First-principles data

r2SCAN+rVV10 gives P63/mmc Ru(10-10) on I4/m Ti5Se4(110) an interfacial work of separation of 2.68 J/m^2, a shortest interfacial contact distance of 2.44 Å and a work function of the film minus that of the substrate of 1.22 eV.
DFT-HSE06 gives NH4NaMnP2O7·3H2O (Cc) a maximum absolute local magnetic moment on Mn (atomic-sphere integration) of 4.29 μB.
GLLB-SC gives a two-dimensional (2D) nanosheet of magnesium chloride MgCl2 (+0.5% equibiaxial in-plane strain) a hole conductivity effective mass (directional harmonic mean) of 1.147 m₀.
r2SCAN+SOC gives VMo2S4 (C2/m) a vanadium orbital moment m_orb for the [0.35 −0.89 1] spin direction of -0.021 μB, a molybdenum orbital moment m_orb for the [0.35 −0.89 1] spin direction of -0.005 μB, a vanadium orbital moment m_orb for the [−0.40 1 0.84] spin direction of -0.014 μB and a molybdenum orbital moment m_orb for the [−0.40 1 0.84] spin direction of -0.013 μB.
DFT-r2SCAN gives intermetallic Sr2Pt7Ga12 (P-6) a formation energy of -0.7 eV atom⁻¹.
DFT-r2SCAN predicts that the strontium gallium oxide Sr3Ga2O6 (I4/mmm) has an atomic volume of 14 Å^3/atom.
As measured, LiAlSi2O6 (C2/c) has a formation enthalpy of -3055 kJ/mol (α-spodumene). HSE06+D3 gives LiAlSi2O6 (C2/c) a formation energy of -3.0 eV atom⁻¹.
r2SCAN+SOC gives electrons in Hf3ZrO8 (P-1) a peak relaxation-time-normalized power factor at 300 K of 7.8 ×10¹⁰ W/(m K² s), a peak relaxation-time-normalized power factor at 600 K of 18 ×10¹⁰ W/(m K² s) and a peak relaxation-time-normalized power factor at 900 K of 27 ×10¹⁰ W/(m K² s).
DFT-r2SCAN gives Na3H5Se4O16 (P-1) an average Na Bader charge of 0.91 e, an average H Bader charge of 0.66 e, an average Se Bader charge of 2.98 e and an average O Bader charge of -1.12 e.
r2SCAN with HSE06 band edges gives a Mg antisite on the Al site in olivine-type MgAl2S4 (Wyckoff 4a (0, 0, 0), at the chemical potential limit that most favors the defect) (remark: further charges may be stable) a formation energy with the Fermi level at midgap of -0.17 eV.
DFT-r2SCAN gives the strontium magnesium hydride Sr2Mg3H10 (C2/m) an electron DOS effective mass of 1.0 m₀, an effective conduction band density of states (300 K) of 2.6e+19 per cm³, a gap to the next-higher conduction band of 0.63 eV, an effective mass of a hole (m*h) of 1.3 m₀, a hole density-of-states effective mass of 2.1 m₀ and a 300 K effective density of valence-band states NV of 7.7e+19 per cm³.
r2SCAN+U predicts that the tungsten oxide W2O5 (P2/m) (remark: One compound that might be among its lowest competing phases, W8O21 (from the Materials Project, space group Pbam, with 116 atoms in its primitive cell), went uncalculated, so the energy above the hull may be too low) has an E_hull of 46 meV per atom.
DFT-r2SCAN gives the palladium copper germanide Pd2CuGe4 (R-3m) a bare intraband plasma frequency ħω_p of 6.39 eV, a lowest unscreened intraband plasma energy over electric-field directions of 5.50 eV, a position of the lowest plasmon resonance of 16.55 eV, a LSPR quality factor −ε′/ε″ (λ = 633 nm) of 0.49, a solar absorptance αs (opaque) of 27 % and a VLT (10 nm film) of 20 %.
r2SCAN+rVV10 gives the (40-1) facet of zirconium telluride Zr3Te4 (C2/m) (terminated by Te over Te, Zr and Zr) a work function φ of 4.7 eV.
r2SCAN+rVV10 gives CuHgH2F8 (P-1) a formation energy of -1.5 eV atom⁻¹.
DFT-HSE06 gives the terbium nickel manganese oxide Tb2NiMnO6 (P2_1/c) (remark: 4f levels left out) a calculated Eg of 3.0 eV.